According to r2SCAN, from the Fermi surface, Ir1 Lu1 Si1 in Pnma has an average plasma frequency ω_p of 2.48 eV.
According to GGA-PBEsol, rhombohedral NaN3 has an average high-frequency dielectric constant of 2.354, a direction-averaged n(0) of 1.534 and a double refraction (n_e − n_o) of 0.431. Experiment gives NaN3 (R-3m) an electronic permittivity of 2.2, a refractive index of 1.38 (in the basal plane) and a size of the birefringence of 0.36 (at 589 nm).
At the r²SCAN level, Ti4WSi3 in P-31m shows a modulus of elasticity in shear of 102.6 GPa and an E of 257 GPa.
At the r²SCAN level, a C1 Lu1 Ru3(1 0 0) slab in Pm-3m shows a surface energy of 2.43 J/m2.
At the r²SCAN level, Li2 Mg1 Ni3 O6 in C2/m shows an average volume per atom of 8.6 Å³ per atom.
According to r²SCAN, Br12 Cs3 In3 Li2 in Pm has a calculated electronic band gap of 2.06 eV.
At the r2SCAN, of the electrons alone, at long wavelengths level, K1 S2 Sc1 in R-3m shows a refractive index (RI) of 2.260 and a double refraction of 0.365.
At the r²SCAN level, N1 Re3 W1 in P6_3mc shows a modulus of elasticity in shear of 177 GPa and an E of 461 GPa.
At the HSE (25% exact exchange in Si, 33% in Ge) defect energies with mass action level, Ge–45% Si alloy with gallium doping of 10^20.55 cm⁻³, grown at 600 °C under a hydrogen partial pressure of 10^−1 bar and post-annealed at 300 °C shows a log10 hole carrier concentration (cm-3) of 20.55.
At the r2SCAN, of the electrons alone level, Cu2 Li1 Ta1 Te4 in P-42m shows a refractive index (RI) of 2.565 and a double refraction of 0.415.
According to r²SCAN, hexagonal Li3P in P63/mmc (+2% biaxial strain in the (11-20) plane, other dimensions held) has an effective mass of electrons of 0.32 m_e.
According to GGA-PBEsol, Mg1 O3 Zn2 in I4/mmm has a lowest zone-centre optic mode frequency (negative when imaginary) of 126.3 cm⁻¹, an average lattice thermal conductivity at 300 K of 11.78 W/(m·K), a κ_lat ⊥ c at 300 K of 12.77 W/(m·K) and a lattice thermal conductivity (κ_xx + κ_yy + κ_zz)/3 at 300 K with one isotope per element of 11.94 W/(m·K).
At the r2SCAN+rVV10 level, Cs2(ClO4)2·H2O in P1 shows a magnetic moment of 0.00 μ_B/atom.
According to PBEsol+DMFT at 600 K with a fixed double counting, Hg1 Pd1 V6 in Pm-3 (double counting: fixed, kelvin: 600) has a magnetic-ion contribution to the states at the poorer edge of the DMFT gap (0 if there is no gap or a wide band sets it) of 0.0 %.
According to r²SCAN, Sc1 Sn2 in I4_1/amd has a density of 6.64 g/cm3, a signed distance to the hull of all other phases (positive above) of -10 meV atom⁻¹, an E_coh per atom of 3.99 eV atom⁻¹ and a N(E_F) of 0.47 per eV per atom.
According to G0W0 with spin-orbit coupling, RbNaTe in P-62m has a calculated electronic band gap of 3.19 eV.
At the r2SCAN+rVV10 level, B2 Cd1 H8 in I4_1/acd shows a density of 2.46 g/cm3, a signed distance to the hull of all other phases (positive above) of 16 meV atom⁻¹ and an E_coh per atom of 3.01 eV atom⁻¹.
At the r2SCAN+U level, Cu2CoSiO5 in C2/m shows a density of 4.75 g/cm3 and a signed distance to the hull of all other phases (positive above) of 32 meV atom⁻¹.
According to GGA-PBEsol, LaPO4 in I41/amd has a calculated electronic band gap of 5.03 eV. Measurements on LaPO4 (P21/c) find an optical gap of 8.0 eV (host exciton creation energy near 10 K).
At the HSE06 level, Bi1 Ru1 Se1 in P2_1/c shows a calculated minimum direct band gap of 1.04 eV.
According to SevenNet-l3i5 (machine-learned potential), Mo2CGe in P-6m2 has a lowest zone-centre optic mode frequency (negative when imaginary) of 112.4 cm⁻¹.
At the HSEsol level, Al1 Ge1 Li1 Se4 in I-4 shows a calculated minimum direct band gap of 3.27 eV, a density of 4.17 g/cm3 and a signed distance to the hull of all other phases (positive above) of 11 meV atom⁻¹.
According to r²SCAN, Ga3 Ni2 Sb1 in R-3m has a bulk modulus B of 44 GPa.
At the MACE-MPA-0 (machine-learned potential) level, La1 Ni2 Zn1 in P6_3/mmc (-1.5% (10-10) biaxial strain) shows an average volume per atom of 16.3 Å³ per atom.
According to r2SCAN+rVV10, Cd1 Ga1 Sb1 Se1 in R3m has a magnetic moment of 0.00 μ_B/atom.
According to the Bethe-Salpeter equation (on r2SCAN's bands), LiInF4 in Pbcn has a BSE binding energy of the lowest singlet exciton of 1.290 eV, an energy separation from S_1 to the first bright excitonic state of 0.000 meV, an offset above S_1 of the lowest singlet exciton that is not optically dark of 0.000 meV, a total oscillator strength of the lowest bright exciton of 0.16 per nm³, a first bright exciton's oscillator strength in its most strongly absorbed polarisation of 0.5 per nm³ and an exciton singlet–triplet splitting of 163.6 meV.
At the HSE06 level, griceite (LiF) (at a pressure of 12 GPa) shows a calculated electronic band gap of 12.92 eV. In experiments on LiF (Fm-3m) at ambient pressure, the band gap is 14.4 eV.
According to r²SCAN, Lu2 Ni1 Si3 in C222_1 has a modulus of elasticity in shear of 75 GPa and an E of 187 GPa.
At the r2SCAN with spin-orbit coupling level, Ag1 Cu2 I4 Li1 in P-42m shows a valence-band-edge spin splitting calculated with r²SCAN of 1 meV, an α_R (VBM, r2SCAN) of 0.05 eV Å, a spin splitting at the bottom of the conduction band with the r2SCAN meta-GGA of 0.000 meV, a CBM Rashba splitting parameter calculated with r²SCAN of 0.06 eV Å and a fraction of the CBM spin texture along a single axis (r2SCAN) of 50 %.
At the r2SCAN+D3(BJ) level, S1 Se1 Zr1 in P2/m shows an average Zr-site bond length (6 nearest neighbors) of 2.626 angstrom.
According to the RPA on formation and cohesion (on PBEsol's orbitals), N8 Na4 Si5 in C2 has a RPA formation energy of -0.95 eV atom⁻¹ and a cohesive energy in the random-phase approximation of 4.73 eV atom⁻¹.
According to r²SCAN, Hf1 O4 Sn1 in Pnc2 has a density of 8.29 g/cm3 and an E_coh per atom of 6.30 eV atom⁻¹.